First-principles data

| compound | space group | system | theory | remark | result | measured |
|---|---|---|---|---|---|---|
| Cu2 Ge1 Pd1 | Fmmm, no. 69 | - | r²SCAN | - | interband part of Im ε(ω) at a photon energy of 0.5 eV 41; interband part of Im ε(ω) at a photon energy of 0.75 eV 40; interband part of Im ε(ω) at a photon energy of 1 eV 38; interband part of Im ε(ω) at a photon energy of 1.25 eV 31; interband part of Im ε(ω) at a photon energy of 1.5 eV 18; interband part of Im ε(ω) at a photon energy of 2 eV 13 | - |
| Sr6PtAg | Amm2 | - | PBEsol | - | mean atomic volume 38 A^3/atom | - |
| Cu2 Mg1 S3 Se1 Si1 | Cm, no. 8 | - | r2SCAN shifted to the HSE06 gap | - | RI at 589 nm (along b) 2.54; refractive index at 589 nm for light polarized at 15° to a 2.56; n(589 nm) at 52° from c 2.64 | - |
| Br4 K1 Pd1 Tl1 | Pmmm, no. 47 | - | r2SCAN+rVV10 | - | n-type DOS effective mass 1.1 m_0; electron effective density of states (Nc) at room temperature 2.7e+19 per cm³; splitting between the lowest and second-lowest conduction bands 3.45 eV; m_h* 1.9 m_0; valence band DOS mass 3.4 m_0; effective DOS N_v (T = 300 K) 1.6e+20 per cm³ | - |
| skutterudite CoP3 | - | hole-type charge carriers | HSE06 + spin-orbit coupling | - | peak thermoelectric power factor per relaxation time at room temperature 1.6 ×10¹⁰ W/(m K² s); peak thermoelectric power factor per relaxation time at 600 K 4.3 ×10¹⁰ W/(m K² s); peak thermoelectric power factor per relaxation time at 900 K 7.3 ×10¹⁰ W/(m K² s) | - |
| LaSnBi | Cmcm | - | r²SCAN | - | mean atomic volume 32 A^3/atom | - |
| La3 Mg7 Pd4 | C2/m, no. 12 | - | r²SCAN | - | plasma frequency ω_p 3.31 eV; Fermi velocity v_F (rms) 3.96 ×10⁵ m/s; product of resistivity and mean free path 19.2 ×10⁻¹⁶ Ω m²; smallest principal plasma frequency 2.32 eV; largest principal plasma frequency 4.24 eV; figure of merit ρλ along the optimal transport axis 12.5 ×10⁻¹⁶ Ω m² | - |
| Fe1 Pd5 Zn4 | P4/mmm, no. 123 | - | r²SCAN | - | V_zz at the Fe nucleus -0.49 ×10²¹ V/m²; EFG asymmetry parameter η at the Fe site 0.00 | - |
| VRh3 | Pm-3m | - | SG4 | - | mean atomic volume 13 A^3/atom | volume 13.66 Å³/atom (diffraction) |
| Ge1 In4 S3 | I4/mmm, no. 139 | -1% uniaxial strain along [100] | PBEsol | - | D(E) averaged from about 0.2 eV below to about 0.2 eV above E_F 0.255 states/eV per atom; strain-induced change in total energy 0.560 meV per atom; uniaxial stress σ (positive in tension) -1.008 GPa | - |
| RhSF | P3m1 | at 600 K | r2SCAN+rVV10 | - | phonon thermal conductivity 16 W/(m·K); k_L (no isotope scattering) 16 W/(m·K); lattice thermal conductivity at a grain size of 100 nm 12 W/(m·K); lattice thermal diffusivity 6.1 mm²/s; isochoric heat capacity Cv 2.66 MJ/(m³ K); heat-capacity-weighted anharmonic phonon linewidth as a percentage of frequency 2.4 | - |
| Pt-for-Zr substitution at the ZrB2/GaN interface, ZrB2(0001) ∥ GaN(0001) | - | 2.85×10¹⁴ per cm² | r²SCAN | the cell has a built-in field; a lone dopant may differ; an idealized interface; this method failed its lab check on Si and Ge | n-type Schottky barrier Φ_Bn 0.66 eV; p-type Schottky barrier height 1.69 eV | - |